YNi2B2C (I4/mmm, No. 139)
functional: vdW-DF-cx
compression modulus: 196 GPa
observed: bulk modulus = 201.6 GPa (single crystal, 77 K, from ultrasonic single-crystal elastic constants)

Ge2TeS (P2_1/m, No. 11), (001) surface plane, outermost layer Te, subsurface Ge, from the bulk band edges
functional: DFT-r2SCAN
surface ionization potential (IP): 4.7 eV